DFT results

| formula | space group | case | method | remark | result | expt. |
|---|---|---|---|---|---|---|
| BeGeAs2 | I-42d | (110) surface | r²SCAN+rVV10 | - | valence band maximum below the vacuum level 5.26 eV | - |
| CoRuZnSn | F-43m | - | r²SCAN | - | real part of the relative permittivity at 633 nm -4.6; absorptive part ε_2 of the complex permittivity for 633 nm light 17 | - |
| BaFeRuP2 | I-4m2 | - | r²SCAN+SOC | - | MAE/V 0.11 MJ/m³; magnetocrystalline anisotropy (MCA) 0.066 meV per magnetic atom | - |
| La2IrCu3Ga4 | P-4m2 | - | r²SCAN | - | interband part of Im ε(ω) at a photon energy of 0.5 eV 115; interband part of Im ε(ω) at a photon energy of 0.75 eV 53; interband part of Im ε(ω) at a photon energy of 1 eV 37; interband part of Im ε(ω) at a photon energy of 1.25 eV 25; interband part of Im ε(ω) at a photon energy of 1.5 eV 23; interband part of Im ε(ω) at a photon energy of 2 eV 15 | - |
| SmMoO4Cl | C2/m | - | r²SCAN | - | vibrational free energy F_vib at T = 50 K 61 meV/atom; vibrational free energy F_vib at T = 100 K 58 meV/atom; vibrational free energy F_vib at T = 200 K 44 meV/atom; vibrational free energy F_vib at T = 298 K 22 meV/atom; vibrational free energy F_vib at T = 600 K -84 meV/atom; vibrational free energy F_vib at T = 1000 K -279 meV/atom | - |
| MgZnSi2N4 | P21 | temperature: 300, grain: 20, mass of: Zn, mass: 24.3 | Boltzmann equation in r²SCAN, with Zn's mass set to 24.3 | - | relative coherence contribution to the lattice thermal conductivity at 300 K (BTE, r2SCAN, one element's mass changed) 0.47 %; r2SCAN BTE 4ph share of heat-carrying phonon scattering at T = 300 K with mass substitution on one element 2.2 %; mean free path above which phonons carry half of the heat at 300 K (Boltzmann transport equation, r²SCAN, altered mass for one element) 261.7 nm; κ_ph,a (300 K, r2SCAN BTE, modified mass for one atomic species) 61.29 W m-1 K-1; b-direction κ_ph at 300 K from the Peierls–Boltzmann equation at the r²SCAN level, with one element assigned a different atomic mass 64.83 W m-1 K-1; lattice thermal conductivity along the c axis at 300 K (BTE, r2SCAN, one element's mass modified) 60.67 W m-1 K-1 | - |
| TiVMn2 | P4/mmm | - | r²SCAN | - | average volume of titanium atoms by Bader partitioning 10.1 Å3; average volume of vanadium atoms by Bader partitioning 11.7 Å3; average volume of manganese atoms by Bader partitioning 15.7 Å3 | - |
| CaPdGe | P6_3/mmc | - | HISS+SOC | - | calculated band-gap energy 0.00 eV | - |
| Ag2In2Sb | P-3m1 | - | BEEF-vdW | doubtful: it relaxed to a cell whose proportions differ from the given one's by over 8% | min. optical phonon freq. at Γ (imag. as negative) 45.31 cm^-1 | - |
| Ca5Pb9MnSi9O33 | P-6 | - | r²SCAN+U shifted to the HSE06 gap | - | refractive index at 589 nm (E ⊥ c) 1.92; refractive index at 589 nm for light polarized along c 1.93 | refractive index 1.91 (ganomalite, at 589 nm, in the basal plane), refractive index 1.945 (ganomalite, at 589 nm, along c) |
| rock-salt CaTe | Fm-3m | (210) surface, ending in CaTe over CaTe, from the bulk band edges | HSE | - | surface electron affinity (EA) 2.70 eV | CaTe (Fm-3m): surface electron affinity 3.53 eV (temperature dependence of conductivity and thermionic emission) |
| TlCa2PuBr8 | P2/m | - | HSE | - | calculated band-gap energy 2.65 eV | - |
| CuInSn2 | R3m | - | r²SCAN | - | product of resistivity and electron mean free path along the least favourable axis 14.9 ×10⁻¹⁶ Ω m² | - |
| Rb5NbO4F2 | Amm2 | - | r²SCAN | - | nearest-neighbour bond length d(Nb–O) 1.86 angstrom; nearest-neighbour bond length d(Rb–O) 2.73 angstrom; nearest-neighbour bond length d(Rb–F) 2.74 angstrom | - |
| HfZr5Zn4 | P4/mmm | - | r²SCAN | - | calculated E_g^SOC 0.00 eV | - |
| AgSnO(PO4) | C2/c | Sn on Ag's site, in equilibrium with the phases into which the crystal would decompose | r²SCAN with HSE06 band edges | further charges may be stable | defect formation energy ΔH_D,q (q = +1, E_F = E_V) 1.27 eV | - |
| HfTi2NiCu2Al3 | Amm2 | - | r²SCAN | - | ΔH_f -0.46 eV per atom | - |
| PbEu2S3 | P-3m1 | - | r²SCAN+rVV10 | - | n(Pb 6s) per atom summed over filled states 1.9; occupied Pb 6s band centre relative to E_F -8.58 eV; n(Pb 6p) per atom summed over filled states 1.5; n(Eu 5d) per atom summed over filled states 1.4; n(Eu 4f) per atom summed over filled states 6.9; occupied Eu 4f band centre relative to E_F -0.29 eV | - |
| Ni | Fm-3m | Hf substituting for Ni, 1 in 27 | LDA | - | DOS near E_F (about ±0.4 eV) 1.601 states/eV per atom; spin polarization P close to the Fermi level -46.65 %; largest atomic spin magnetic moment 0.543 μB | - |
| LuZrF6 | Fm-3m | - | MS0 | - | volume per atom 19.0 Å^3/atom | - |
| (111) Y2MgHfO6 surface | P2_1/c | top layer O, then 2 O, O and O | r²SCAN | - | surface energy per unit area 1.42 J/m2 | - |
| HfAs2 (hafnium diarsenide) | Pnma | - | r²SCAN | - | shear elastic modulus 80.4 GPa; Young's modulus of elasticity 198 GPa; transverse contraction ratio 0.23; crystallographic density D_x 9.66 g/cm³; inverse volume compressibility 121 GPa; universal anisotropy index A^U 0.16 | - |
| Ba5Ga2Al3Sn | P-6m2 | Cd-on-Ga substitution (Cd_Ga), 25% Cd doping | HSE12 | - | DOS near E_F (about ±0.4 eV) 0.266 states/eV per atom | - |
| Li4HoTm3S8 | R-3m | - | HSE | 4f levels left out | calculated band-gap energy 2.94 eV | - |
| Ti4ZnInN2 | P-6m2 | - | r²SCAN | - | small-sphere absorption in water over the 400–700 nm range 15 μm²/μm³; small-sphere absorption in water over the 700–1350 nm range 4.9 μm²/μm³ | - |
| YBiCo2Se5 | P2_1/m | - | r²SCAN+rVV10 | - | crystallographic density D_x 5.77 g/cm³; energy above the convex hull of competing phases 86 meV/atom; E_coh 4.16 eV per atom | - |
| tetragonal ZrS(001)/rhombohedral NaLuS2(10-14) junction | - | - | r²SCAN+rVV10 | this method failed a lab check: work of separation | ideal work of separation 0.457 J/m2 | - |
| CePtBi | F-43m | - | r²SCAN+rVV10 | - | shear elastic modulus 38.4 GPa; Young's modulus of elasticity 101 GPa; transverse contraction ratio 0.32; crystallographic density D_x 11.3 g/cm³; inverse volume compressibility 91.1 GPa; universal anisotropy index A^U 0.16 | - |
| Co2AlB2 | Cmmm | - | r²SCAN | - | Al quadrupolar coupling constant C_Q (absolute value) 2.56 MHz; position of the highest-frequency peak in the aluminum NQR spectrum 0.685 MHz; electric field gradient V_zz at B -0.55 ×10²¹ V/m²; B-site field-gradient asymmetry parameter 0.01; B quadrupolar coupling constant C_Q (absolute value) 0.535 MHz; position of the highest-frequency peak in the boron NQR spectrum 0.268 MHz | - |
| PtRhCuAl3 | Pmm2 | - | PET-OMAD-S (machine-learned potential) | - | min. optical phonon freq. at Γ (imag. as negative) 92.59 cm^-1 | - |
| Rb4ThSe8 | I-4 | - | r²SCAN+rVV10 | - | bulk modulus B 10 GPa | - |
| C28H32O4S2 | P-1 | - | r²SCAN+rVV10 | - | elastic tensor component C11 15.2 GPa; elastic tensor component C12 9.7 GPa; elastic tensor component C13 9.5 GPa; elastic tensor component C22 28.2 GPa; elastic tensor component C23 8.4 GPa; elastic tensor component C33 16.1 GPa | - |